{"formula": "orthorhombic HfSn2", "sg": "Cmcm", "xc": "r²SCAN", "formation energy [eV per atom]": -0.2}
{"formula": "tetragonal RbCuWO4", "sg": "I-4", "case": "(001) in-plane biaxial strain of -1.5%", "xc": "DD-r²SCANH", "calculated band gap [eV]": 4.3}
{"formula": "tetragonal La2RhZn3Ga4", "sg": "P-4m2", "xc": "r²SCAN", "absorption of a small sphere in water (400 to 700 nm) [μm²/μm³]": 17, "absorption of a small sphere in water (700 to 1350 nm) [μm²/μm³]": 5.1}
{"formula": "non-crystalline Ge46Se27Si17Te10", "xc": "r²SCAN+rVV10", "remark": "a learned potential made the glass; this method failed its lab check; its conductivities tend to be low", "Allen-Feldman thermal conductivity (100 K) [W/(m K)]": 0.183, "Allen-Feldman thermal conductivity (150 K) [W/(m K)]": 0.198, "Allen-Feldman thermal conductivity (200 K) [W/(m K)]": 0.205, "Allen-Feldman thermal conductivity (250 K) [W/(m K)]": 0.209, "Allen-Feldman thermal conductivity (400 K) [W/(m K)]": 0.213, "Allen-Feldman thermal conductivity (500 K) [W/(m K)]": 0.213}
{"formula": "triclinic GaPO3Se", "sg": "P1", "xc": "r²SCAN", "mean electron effective mass [electron masses]": 0.48}
{"formula": "trigonal Mg3PdAg2", "sg": "P-3m1", "xc": "r²SCAN", "interband ε2 (0.5 eV)": 30, "interband ε2 (0.75 eV)": 25, "interband ε2 (1 eV)": 8.0, "interband ε2 (1.25 eV)": 4.3, "interband ε2 (1.5 eV)": 3.3, "interband ε2 (2 eV)": 6.2}
{"formula": "PtZn/AlN(10-10) interface", "xc": "r²SCAN", "interface energy [J/m²]": 2.44}
{"formula": "tetragonal CsNa2Pu2Br7", "sg": "I4/mmm", "xc": "r²SCAN+rVV10", "net magnetic moment [μB per atom]": 1.0}
{"formula": "BiGaO3", "sg": "Pnma", "xc": "r²SCAN", "energy above hull [meV/atom]": 74, "cohesive energy [eV/atom]": 4.36, "density [g/cm³]": 9.30, "formation energy with spin-orbit coupling [eV/atom]": -1.526}
{"formula": "orthorhombic Ge2H6O2Te", "sg": "Cmcm", "xc": "HSE03", "calculated band gap [eV]": 3.3}
{"formula": "Pb4SnSe2Te3", "sg": "R3m", "case": "at 2 GPa", "xc": "HSE", "lattice constant a [Å]": 4.423, "lattice constant c [Å]": 54.19, "density [g/cm³]": 8.073, "mean distance to the nearest neighbour [Å]": 3.103, "shortest distance from Se to its first shell of neighbours [Å]": 3.049, "longest distance from Se to its first shell of neighbours [Å]": 3.078}
{"formula": "rhombohedral CaSc2TiO6", "sg": "R3", "case": "Sc_Ca defect, in the growth limit that most favours this defect", "xc": "r²SCAN with HSE06 band edges", "remark": "further charges may be stable; Its formation energy is below zero at every Fermi level, so either the crystal takes up this defect in bulk, or a competing phase that would limit it isn't listed", "formation energy with Fermi level in mid gap [eV]": -1.65}
{"formula": "monoclinic Na3Co(CO3)(PO4)", "sg": "P21", "xc": "r²SCAN+U", "gap slope with pressure [meV/GPa]": -5.2, "calculated gap slope with log volume [eV]": 0.36, "calculated least direct gap slope with log volume [eV]": 0.35, "log moment slope with log volume": 0.02, "hydrostatic bulk modulus [GPa]": 68.9}
{"formula": "tetragonal Cu2BeGeS4", "sg": "I-42m", "xc": "HSE06, of the electrons alone, at long wavelengths", "birefringence": 0.119, "refractive index": 2.530}
{"formula": "Y12Fe6Sb", "sg": "Im-3", "xc": "r²SCAN", "volume [Å³ per atom]": 25}
{"formula": "pyrite-type MgF2", "xc": "r²SCAN", "volume [Å³ per atom]": 10, "experiment": "MgF2 (P42/mnm): volume 10.88 Å³/atom (diffraction)"}